| formula | space group | system | theory | cell volume per atom [Å³ per atom] | observed |
|---|---|---|---|---|---|
| tin germanide SnGe3 | #44 | - | DFT-LDA | 24.5 | - |
| SrAgPdGe2 | I-4m2 | - | HSE | 20.7 | - |
| SrGa2GeN4 | P21 | - | r²SCAN | 13.1 | - |
| MgPb2ZnSe4 | P-42m | - | DFT-LDA | 30.5 | - |
| ZnAl3GeN5 | #4 | - | HSE | 10.8 | - |
| TaVNb2W2C6 | #38 | - | r²SCAN | 10.6 | - |
| Y-Pd-Zn compound Y4PdZn | #216 | - | r²SCAN | 25.8 | - |
| Hf-Ta-Mn compound HfTaMn2 | #123 | - | PET-OMat-S (machine-learned potential) | 15.0 | - |
| magnesium yttrium scandium oxide MgYSc2O | #123 | - | GGA-PBEsol | 19.0 | - |
| Co2Si | Fm-3m | - | MACE-MPA-0 (machine-learned potential) | 12.3 | Co2Si (Pnma): volume 10.89 Å³/atom (diffraction) |
| Y-Cu-Sn compound Y2CuSn6 | #65 | - | r²SCAN | 24.7 | - |
| NaIBr2 | #166 | - | GGA-PBEsol | 37.1 | - |
| cesium uranium vanadium oxide CsUV3O11 | #14 | - | r2SCAN+rVV10 | 14.4 | volume 14.70 Å³/atom (diffraction) |
| ZnSnPAs | #160 | - | DFT-LDA | 22.9 | - |
| LaO3 | Cmcm | - | SG4 | 13.1 | - |
| Hf5Cr | P4/mmm | - | GGA-PBEsol | 19.7 | - |
| cesium sodium mercury sulfide CsNaHgS2 | #119 | - | PBEsol0 | 26.9 | - |
| lead tin sulfide Pb4SnS5 | #166 | - | vdW-DF-C09 | 25.9 | - |
| V-Cr compound V2Cr3 | #139 | (110)-plane biaxial strain: -0.5% | HSE | 11.7 | - |
| Ca-Zn-In compound Ca3ZnIn12 | #123 | - | r²SCAN | 25.2 | - |
| HfZrGe2 | R-3m | - | TPSS | 20.1 | - |
| TeO2 | Pmc21 | - | rVV10 | 15.8 | TeO2 (P41212): volume 14.70 Å³/atom (diffraction) |
| BaAl2ZrO6 | P21/c | +2.4% biaxial strain in the (001) plane | r²SCAN | 14.0 | - |
| Y4AlGe3 | Pmm2 | - | r²SCAN | 23.3 | - |
| strontium zinc germanide Sr3Zn2Ge3 | #63 | - | r²SCAN | 24.3 | - |
| 3R-tungsten disulphide | #160 | - | r2SCAN+D3(BJ) | 18.0 | volume 17.74 Å³/atom (diffraction) |
| Ta3Se12I | #128 | - | PET-OMat-S (machine-learned potential) | 29.1 | - |
| RbCuZrTeSe2 | #63 | - | r2SCAN+rVV10 | 27.6 | - |
| magnesium tungsten oxide | #215 | - | HSE | 13.5 | MgWO4 (P2/c): volume 11.00 Å³/atom (diffraction) |
| rubidium scandium hafnium nitride RbSc3Hf2N6 | #164 | - | r²SCAN | 12.9 | - |
| LiSc2MgTi2B12 | P6mm | - | r²SCAN | 9.2 | - |
| Pb3ZnSTe3 | #160 | - | HSE | 36.9 | - |